Formula  Space group  Case  Theory  Remark  Result  experimental value
triclinic C$_{24}$H$_{24}$CoN$_{6}$O$_{4}$  #2  -  r²SCAN+rVV10  -  site moments (Co) 2.60 μB  -
monoclinic CaGe$_{4}$O$_{9}$  #5  lithium-for-calcium substitution, in the growth regime where the defect forms most readily  r²SCAN with HSE06 band edges  -  formation energy with Fermi level at valence band top (charge +2) 1.74 eV; formation energy with Fermi level at valence band top (charge 0) 2.22 eV; formation energy with Fermi level at valence band top (charge -1) 3.82 eV  -
amorphous 63SnO$_{2}$-26.7In$_{2}$O$_{3}$-10.3Ga$_{2}$O$_{3}$ (mol%)  -  -  r²SCAN with HSE06's shift  a learned potential made the glass  theoretical Tauc gap 2.269 eV; refractive index at 633 nm 2.082  -
monoclinic NpRb$_{3}$F$_{6}$  #14  -  r²SCAN shifted to the HSE06 gap  -  refractive index at 589 nm (at 16° from c) 1.46; refractive index at 589 nm (along b) 1.46; refractive index at 589 nm (at 49° from a) 1.49  -
hexagonal FeMo$_{4}$Zr$_{9}$  #194  -  r2SCAN  -  shear modulus 35.2 GPa; Young's modulus 96.2 GPa; Poisson ratio 0.37; density 7.42 g/cm³; hydrostatic bulk modulus 120 GPa; universal anisotropy index 0.04  -
RbSc(SeO3)2  P63mc  -  r²SCAN+rVV10  -  theoretical band gap 4.66 eV  optical gap = 4.9 eV (298 K, UV-vis diffuse reflectance)
cubic FeCu$_{6}$GeSe$_{8}$  #216  -  r2SCAN  -  nearest neighbours (Fe–Se) 2.36 Å; nearest neighbours (Cu–Se) 2.37 Å; nearest neighbours (Ge–Se) 2.41 Å  -
monoclinic Ga$_{2}$Cu$_{2}$Te$_{3}$Se  #5  at a temperature of 300 K  r²SCAN+rVV10  -  median free path (heat carriers) 150 nm; median speed (heat carriers) 2.1 km/s; median lifetime (heat carriers) 68 ps  -
monoclinic Mg$_{2}$Cu$_{4}$SiGeSe$_{3}$S$_{5}$  #8  -  LDA  -  hole mass (harmonic mean over directions) 0.456 m_e  -
tetragonal Na$_{2}$KRbTe$_{2}$  #99  -  r²SCAN+rVV10  -  distance to the next valence band 0.00 eV  -
Ba2LaTaO6  P21/c  La on Ba's site  r²SCAN with HSE06 band edges  further charges may be stable  unpaired electrons (charge +1) 0.00; unpaired electrons (charge 0) 1  -
Ta$_{1.75}$Nb$_{0.25}$O$_{5}$  #15  random mixed crystal  HSE06  -  gaps to the conduction edge at other points (near k = (0, 0.56, 0)) 4.64 eV; gaps to the conduction edge at other points (zone-boundary point k = (0.5, 0.5, 0)) 4.65 eV; gaps to the conduction edge at other points (near k = (0.78, 0.01, −0.27)) 4.66 eV; gaps to the conduction edge at other points (zone-boundary point k = (1, 0, 0)) 4.81 eV  -
Ag (111) (Fm$\bar{3}$m) deposited on CaF$_{2}$ (111) (Fm$\bar{3}$m)  -  -  r²SCAN+rVV10 with HSE06 band edges  this method failed a lab check: a barrier's change between two metals on one substrate  electron barrier 3.64 eV; hole barrier 5.85 eV  -
trigonal Nb$_{4}$Sr$_{5}$O$_{15}$  #165  -  PBE+D3  -  volume 13.3 Å³/atom  volume = 13.30 Å³/atom (293 K, diffraction)
CrV2S6  C2/m  -  PBEsol+DMFT  -  largest lasting moment of a d shell in the paramagnet 1.196 μB; largest instantaneous moment of a d shell 2.222 μB; mass enhancement of the quasiparticles 1.645  -
Y6SnBi2Te3  C2/m  -  r²SCAN+rVV10  -  states at Fermi level with spin-orbit coupling 0.31 per eV per atom  -